Computed values

Ga7Te10 [R32] by r2SCAN+rVV10 => net magnetization 0.00 μB/atom
L12 HfRh3 by r2SCAN+D4 => volume 14.9 A^3/atom; vs experiment: volume = 14.96 Å³/atom (diffraction)